Within DFT-r2SCAN, D019 WCo3 (P63/mmc) is found to have a K<sub>0</sub> of 254 GPa.
Within r2SCAN+U, monoclinic nickel(II) tungstate is found to have a K<sub>0</sub> of 175 GPa. In the lab, it shows a bulk modulus of 137 GPa (monoclinic wolframite, powder, high-pressure synchrotron XRD).
Within DFT-r2SCAN, Mn2Co4AlGe (R-3m) is found to have a K<sub>0</sub> of 204 GPa.
Within BEEF-vdW, B1 tantalum monocarbide is found to have a K<sub>0</sub> of 325 GPa. In the lab, it shows a bulk modulus of 330 GPa.
WBO3 (C2/c) was studied in DFT-r2SCAN, where its K<sub>0</sub> equals 303 GPa.
trigonal Y<sub>2</sub>ZrRh<sub>3</sub> (P-3m1, No. 164) was studied in DFT-PBEsol, where its K<sub>0</sub> equals 134 GPa.
Within DFT-r2SCAN, trigonal Zr<sub>4</sub>In<sub>2</sub>CP (P-3m1, No. 164) is found to have a K<sub>0</sub> of 114 GPa.
ErMoB4 (Pbam) was studied in DFT-r2SCAN, where its K<sub>0</sub> equals 227 GPa.
Within SCAN, cubic calcium hexaboride (Pm-3m, No. 221) is found to have a K<sub>0</sub> of 157 GPa. In the lab, it shows a bulk modulus of 170 GPa (powder, synchrotron XRD in a diamond anvil cell at room temperature).
Within GFN1-xTB (tight binding), 3R-tungsten diselenide (remark: doubtful: it relaxed to a cell whose proportions differ from the given one's by over 8%) is found to have a K<sub>0</sub> of 54 GPa. When WSe2 (P63/mmc) is measured, the bulk modulus is 72 GPa.
Within DFT-r2SCAN, ZnTi2N3 (R3m) is found to have a K<sub>0</sub> of 236 GPa.
Fe13Co3 (P4/mmm) was studied in DFT-r2SCAN, where its K<sub>0</sub> equals 193 GPa.
Within PBEsol, Reuss's bound, as under hydrostatic pressure, 1T-vanadium diselenide is found to have a K<sub>0</sub> of 26 GPa. As measured, it has a bulk modulus of 46.5 GPa (1T trigonal, 300 K, high-pressure powder x-ray diffraction).
Within r2SCAN+rVV10, Na3Li2SrNbNiAs4 (Pm) is found to have a K<sub>0</sub> of 26 GPa.
Within PET-OMat-S (machine-learned potential), hexagonal BaYSi<sub>4</sub> (P6/mmm, No. 191) is found to have a K<sub>0</sub> of 62 GPa.
Within MACE-MPA-0 (machine-learned potential), cubic ZrRh<sub>2</sub> (Fd-3m, No. 227) is found to have a K<sub>0</sub> of 171 GPa.
Within DFT-PBEsol, tetragonal platinum monosulfide is found to have a K<sub>0</sub> of 149 GPa.
Within DFT-PBEsol, trigonal BaBe<sub>2</sub>P<sub>2</sub> (P-3m1, No. 164) is found to have a K<sub>0</sub> of 73 GPa.
orthorhombic Sc<sub>2</sub>ZrRu (Imm2, No. 44) was studied in DFT-r2SCAN, where its K<sub>0</sub> equals 92 GPa.
Within DFT-r2SCAN, trigonal Zr<sub>7</sub>Ga<sub>4</sub>C<sub>5</sub> (P-3m1, No. 164) is found to have a K<sub>0</sub> of 144 GPa.
orthorhombic Mg<sub>6</sub>NiAu<sub>5</sub> (Cmmm, No. 65) was studied in DFT-r2SCAN, where its K<sub>0</sub> equals 92 GPa.
orthorhombic Mo<sub>7</sub>Al (Cmmm, No. 65) was studied in PET-OMat-S (machine-learned potential), where its K<sub>0</sub> equals 224 GPa.
Within PBE, Reuss's bound, as under hydrostatic pressure, smithsonite (zinc carbonate) is found to have a K<sub>0</sub> of 109 GPa. Measurements on ZnCO3 (R-3c) find a bulk modulus of 124 GPa (compression equation of state).
tetragonal Cu<sub>2</sub>CdSiS<sub>4</sub> (I-42m, No. 121) was studied in DFT-r2SCAN, where its K<sub>0</sub> equals 82 GPa.
orthorhombic BaCa<sub>5</sub>Mg<sub>6</sub> (Cmmm, No. 65) was studied in DFT-r2SCAN, where its K<sub>0</sub> equals 24 GPa.
monoclinic AgGa<sub>3</sub>As<sub>2</sub>Se<sub>2</sub> (C2, No. 5) was studied in DFT-r2SCAN, where its K<sub>0</sub> equals 62 GPa.
orthorhombic NiSc (Cmcm, No. 63) was studied in SevenNet-l3i5 (machine-learned potential), where its K<sub>0</sub> equals 79 GPa.
orthorhombic LaRhSe<sub>3</sub> (Pnma, No. 62) was studied in DFT-r2SCAN, where its K<sub>0</sub> equals 85 GPa.
monoclinic Mg<sub>2</sub>Rh<sub>2</sub>Ge<sub>3</sub> (C2/m, No. 12) was studied in DFT-r2SCAN, where its K<sub>0</sub> equals 115 GPa.
gadolinium aluminate perovskite was studied in r2SCANh, where its K<sub>0</sub> equals 207 GPa. When it is measured, the bulk modulus is 191 GPa (orthorhombic perovskite, single crystal, single-crystal XRD).
Within DFT-PBEsol, rhombohedral CuScSeTe (R3m, No. 160) is found to have a K<sub>0</sub> of 57 GPa.
tetragonal BaScSn (P4/nmm, No. 129) was studied in r2SCAN+rVV10, where its K<sub>0</sub> equals 34 GPa.